Computed values

triclinic Ag2CsP2Se6 [P-1, #2] by r2SCAN+rVV10 => average Bader volume per Cs atom 38.1 Å³, average Bader volume per Ag atom 20.0 Å³, average Bader volume per P atom 14.8 Å³, average Bader volume per Se atom 33.2 Å³
AuZnIn [F-43m] by r2SCAN => average Bader volume per Au atom 25.7 Å³, average Bader volume per Zn atom 16.2 Å³, average Bader volume per In atom 20.6 Å³
orthorhombic Au2O3 (gold sesquioxide) [Fdd2, #43] by HSE06 => ion-clamped dielectric constant 6.67, refr. index 2.58, refractive index anisotropy (Δn) 0.632, R (below Eg) 0.195, electronic polarizability volume 10.3 Å³ per formula unit
orthorhombic LaPdRhY [Amm2, #38] by r2SCAN => n(Rh 4d) per atom summed over filled states 8.4, centroid of the occupied Rh 4d PDOS (EF = 0) -2.25 eV, n(Pd 4d) per atom summed over filled states 9.2, centroid of the occupied Pd 4d PDOS (EF = 0) -3.49 eV
Mo2Co3Ir3 [P-6m2] by r2SCAN => reflectance at 450 nm 68 %, reflectance at 550 nm 66 %, reflectance at 633 nm 65 %, reflectance at 650 nm 64 %
phosphorene on HgI2 by r2SCAN+rVV10 with HSE06 band edges => conduction-band edge of phosphorene above that of HgI2 0.0396 eV
Zn2Co3O8 [P63mc] by r2SCAN+U shifted to the HSE06 gap => refractive index extrapolated to infinite wavelength 2.76, ion-clamped dielectric constant 7.62, optical constant n at 589 nm 3.30, birefringence in the long-wavelength limit 0.338, birefringence at 589 nm 0.615, direct absorption onset at α = 1 μm⁻¹ 2.36 eV
hexagonal MoAs (molybdenum monoarsenide) [P-6m2, #187] by r2SCAN => room-temperature resistivity 14 μΩ cm
rhombohedral InNi2O6Sb [R3, #146], 600 K by r2SCAN+U => phonon frequency below which 50% of the heat is carried for a grain size of 100 nm 85 cm-1, phonon frequency below which 90% of the heat is carried for a grain size of 100 nm 180 cm-1
LaFeAl4 [Pmma] by r2SCAN => elastic modulus c44 70.6 GPa, elastic modulus c55 47.3 GPa, elastic modulus c66 86.5 GPa
trigonal FeIO6Rb [P312, #149], neutral Ar in an interstitial position, 27-atom host supercell by PBEsol => total spin magnetic moment of the cell 6 μB, largest atomic spin magnetic moment 1.624 μB
trigonal ordered Cd0.25Zn0.75O [P3m1, #156], neutral O vacancy, 1b position, (x, y, z) = (1/3, 2/3, 0.91), O-rich chemical potential by r2SCAN => formation energy E_f 1.8 eV
hexagonal GaNTi2 [P6_3/mmc, #194] by HSE06 (remark: doubtful: it includes the strain energy of another functional's geometry) => formation enthalpy -1.3 eV per atom
TbIr2Si2 [I4/mmm] by r2SCAN => mean atomic volume 16 A^3/atom; vs measured: volume 16.22 Å³/atom (diffraction)
triclinic AlCoO8W2 [P-1, #2] by r2SCAN+U => elastic modulus c44 66.7 GPa, elastic modulus c55 99.8 GPa, elastic modulus c66 84.6 GPa, elastic modulus c14 -3.2 GPa, elastic modulus c15 -1.4 GPa, elastic modulus c16 -25.1 GPa
HfZrPd [P4/mmm] by r2SCAN => compression modulus 137 GPa
tetragonal Ir2MoTa [P4/mmm, #123] by r2SCAN => Mo–Ir nearest-neighbor distance 2.78 Å, Ta–Ir nearest-neighbor distance 2.78 Å
monoclinic C3N2OZr6 [C2/m, #12] by r2SCAN => small-sphere absorption in water over the 400–700 nm range 32 μm²/μm³, small-sphere absorption in water over the 700–1350 nm range 5.4 μm²/μm³
orthorhombic Co2CuPd6 [Fmmm, #69] by r2SCAN => magnetic moment per atom 0.6 μ_B/atom
monoclinic Ca3N6Tm2U [C2/m, #12] by r2SCAN => n(N 2p) per atom summed over filled states 4.3, normalized first moment of the occupied N 2p projected density of states about the VBM -1.33 eV
rhombohedral CsCuRb4Sb2 [R-3m, #166], [0001]–[1-100] shear strain: +2.25% by vdW-DF-cx => strain energy Es 0.119 meV per atom, τ 0.053 GPa
triclinic C10H12FeN6O2PdS4 (011) [P-1, #2], top layer C, then H by r2SCAN+rVV10 => E_surf 0.2 J/m^2
monoclinic K2Pd(CN)4 (potassium tetracyanopalladate) [P2_1/c, #14] by r2SCAN => ion-clamped dielectric constant 2.39, ionic contribution to the dielectric constant 2.11, refr. index 1.55, refractive index anisotropy (Δn) 0.216, R (below Eg) 0.046, electronic polarizability volume 16.9 Å³ per formula unit
orthorhombic CuIn5Pd6 [Immm, #71] by r2SCAN => elastic modulus c11 207 GPa, elastic modulus c12 132 GPa, elastic modulus c13 79.5 GPa, elastic modulus c22 148 GPa, elastic modulus c23 128 GPa, elastic modulus c33 201 GPa
trigonal NbTaZr [P3m1, #156] by PBEsol (remark: without LO-TO splitting) => top zone-centre optical mode 151 cm-1
monoclinic O4SeTe [Cc, #9], electrons in the conduction band by HSE06 + SOC => S at carrier concentration 1e+18 cm⁻³ and T = 600 K -665 uV/K, S at carrier concentration 1e+19 cm⁻³ and T = 600 K -466 uV/K, S at carrier concentration 1e+20 cm⁻³ and T = 600 K -270 uV/K, S at carrier concentration 1e+21 cm⁻³ and T = 600 K -91 uV/K
monoclinic Ca2O6RuYb [P2_1/c, #14] by r2SCAN => largest sphere-integrated spin magnetic moment 1.58 μB, splitting between spin-up and spin-down bands averaged over the top 1 eV of filled states 0.024 eV, mean spin splitting ⟨ΔEs⟩ of the empty bands (lowest 1 eV) 0.014 eV, total energy of the lowest non-AM ordering minus that of the lowest AM ordering 1.4 meV per magnetic atom
In2Se3-tet/ZrNI van der Waals heterostructure by r2SCAN+rVV10 => binding energy per unit area 13.2 meV Å⁻², interlayer separation 3.66 Å, interface dipole Δ 0.0638 eV
CdCl2-type nickelous iodide by PBE+U => ion-clamped dielectric constant 4.90
CoB [Pnma] by LAK => μ_spin(Co) 1.03 μB
Chevrel phase ErMo6S8 by r2SCAN => n(Er 5d) per atom summed over filled states 1.7, n(Mo 4d) per atom summed over filled states 5.2, centroid of the occupied Mo 4d PDOS (EF = 0) -2.65 eV, n(S 3p) per atom summed over filled states 4.5, centroid of the occupied S 3p PDOS (EF = 0) -3.96 eV
tetragonal BiFO2Zn [P4mm, #99], 300 K by r2SCAN+rVV10 => Λ_median of heat-carrying phonons 18 nm, median group speed of heat-conducting phonon modes 2.1 km/s, τ_median of heat-conducting phonons 8.1 ps